Calculated properties

rhombohedral Cs2Rb3CuSb2 (R-3m) by r2SCAN+rVV10 shifted to the HSE06 gap → calculated onset energy in excess of the band gap E_g 0.46 eV, photon energy hν at the 10 per micron onset of direct absorption 2.27 eV, coefficient of direct absorption for 589 nm light 3.0 per μm, ideal solar cell efficiency for a 0.5 μm thick absorber with direct absorption only 16.7 %
triclinic La3AuS6 (P-1) by r2SCAN+rVV10 → energy above the convex hull 112 meV/atom, E_coh 5.35 eV atom⁻¹, ρ_calc 5.23 g/cm^3, ΔH_f (incl. SOC) -1.859 eV atom⁻¹
NiPtF6 (P-31c) by r2SCAN+U → ⟨μ_spin(Ni)⟩ including induced moments 2 μB
junction between MgS0.5625Se0.1875Te0.25 and HgMgS (68.75% Hg), strained to InP (001) by HSE06 + spin-orbit coupling → CBO (second layer relative to the first layer) -1.842 eV, VBO (first layer relative to the second layer) 0.093 eV, calculated band gap E_g of the first layer 3.049 eV, calculated band gap E_g of the second layer 1.300 eV
rhombohedral Hf3Nb2O10 (R-3m) by OFR2 (remark: doubtful: the average over energy may be far from the value at the Fermi level itself, and can even change the other way) → DOS near E_F (about ±0.4 eV) 0.624 states/eV per atom
monoclinic In3GaN4 (Cm) by r²SCAN → high-frequency relative permittivity 8.22, lattice contribution to the permittivity ε_latt 5.24, refraction index 2.87, birefringence 0.048, electronic zero-frequency reflectivity R(0) 0.233, electronic part of the polarisability (α_el) 19.5 Å³ per formula unit
orthorhombic LaRhZn (Pnma) by r²SCAN → average QTAIM atomic volume of La 21.5 Å³, average QTAIM atomic volume of Rh 23.5 Å³, average QTAIM atomic volume of Zn 16.6 Å³
ZB indium(III) phosphide by r2SCANh → average volume per atom 25.6 A^3/atom; vs experimental value: volume = 25.27 Å³/atom (diffraction)
monoclinic SrYMnSe4 (P21/m) by r2SCAN+rVV10 → K/μ 2.94, longitudinal acoustic velocity 3.65 km/s, transverse speed of sound 1.76 km/s, mean sound speed 1.98 km/s, Debye temperature 202 K, κ_ph,min 0.47 W/m·K
trigonal Cs2PtC2 (P-3m1) by r2SCAN shifted to the HSE06 gap → photon energy hν at the 10 per micron onset of direct absorption 2.03 eV, ideal solar cell efficiency for a 0.5 μm thick absorber with direct absorption only 21.9 %
monoclinic NiTcO2 (C2/m) by r2SCAN+U → Ni–O nearest-neighbor distance 1.93 Å, Tc–O nearest-neighbor distance 2.00 Å
tetragonal Cs2MgF4 (I4/mmm) by r²SCAN → formation enthalpy -3.34 eV atom⁻¹
monoclinic La4NiSn (P21/m) by r²SCAN → average QTAIM atomic volume of La 28.7 Å³, average QTAIM atomic volume of Ni 26.5 Å³, average QTAIM atomic volume of Sn 44.8 Å³
trigonal CaMgVF6 (P-31c) by r2SCAN+U → m_e* (∥ ab) 0.56 m₀, electron effective mass along c 0.58 m₀
WSi2 in contact with 3C-SiC (110) by r2SCAN with HSE06 band edges (remark: this method failed its lab check) → electron barrier height 0.85 eV, hole barrier height 1.37 eV
monoclinic SrAg2GeSe2S2 (C2) by r²SCAN → rigidity modulus 15.5 GPa, Young's modulus 41.4 GPa, ν 0.34, ρ_calc 5.13 g/cm^3, bulk modulus −V(∂P/∂V) 38.7 GPa, universal anisotropic index 0.83
trigonal InCrTeO6 (P-31c) by r2SCAN+U shifted to the HSE06 gap → n(0) 2.01, high-frequency relative permittivity 4.05, index of refraction at 589 nm 2.06, zero-frequency electronic birefringence Δn(0) 0.112, optical anisotropy Δn (589 nm) 0.122, Abbe no. 31
Ag2BaGeS4 (110) covered by YCu5 (10-10) by r2SCAN+rVV10 (remark: this method failed a lab check: work of separation) → work of separation W_sep 1.75 J m⁻²
amorphous InGaZnO4, interstitial Ni, mean over sites by HSE (remark: this method failed its lab check; a learned potential made the glass; only 3 of 6 sites gave a value) → effective on-site correlation energy U at charge +1 0.62 eV
hexagonal SmAuSn (P63mc) by r²SCAN → incompressibility 84 GPa
YAgSn (P63mc) by HSE → calculated bandgap energy 0.00 eV
monoclinic CeHo3S6 (P21/m), for T = 300 K by r²SCAN → cubic anharmonic force as a percentage of the harmonic force at classical thermal displacements 17, Γ_4ph as a percentage of Γ_total for heat-carrying phonons 4, percentage contribution of tunneling to thermal conductivity 6
orthorhombic Sr3Ge4 (Immm) by r²SCAN → ε_2^inter(3 eV) 15, ε_2^inter(5 eV) 5.9
rhombohedral MnAl3C3 (R3m), double counting: fixed, bands: r2scan, kelvin: 600 by r2SCAN+DMFT at 600 K with a fixed double counting → magnetic-ion character at the poorer band edge in DMFT, set to 0 if gapless or if a wide band determines the gap 0.00 %
β-magnesium silicide by r2SCAN0 → Debye temperature 610 K; vs experimental value: Debye temperature = 578 K (from elastic constants, from measured elastic constants)
Pb2Ge3C (Cm), at 6 GPa by r²SCAN → lattice constant a 13.09 Å, b-axis lattice constant 3.939 Å, c-axis length 5.682 Å, ρ_calc 8.052 g/cm^3, mean nearest-neighbour (NN) spacing 2.216 Å, smallest first-neighbour distance of germanium 1.936 Å
Bi2OS2 (001) covered by RbF (100) by r2SCAN+rVV10 → work of separation W_sep 0.360 J m⁻², minimum atom–atom distance between film and substrate 3.29 Å, dipole potential step across the interface -1.59 eV
rhombohedral SrGe4 (10-14) (R-3m) by r²SCAN → specific surface energy 0.42 J m⁻²
HgZnSe2 (Pmc21) by PET-OMat-S (machine-learned potential) → frequency of the lowest Γ-point optical mode (negative values denote imaginary frequencies) 22.62 cm-1
Y2O3 (110) contacted by HoMg (110) by r2SCAN+rVV10 with HSE06 band edges (remark: this method failed a lab check: a barrier's change between two metals on one substrate; 4f levels left out) → electron barrier height 0.88 eV, hole barrier height 4.80 eV
cubic LiNbIrAl (F-43m) by HSE → calculated bandgap energy 0.67 eV
tetragonal Nb3Ru (P4/mmm) by r²SCAN → rigidity modulus 84 GPa, Young's modulus 222 GPa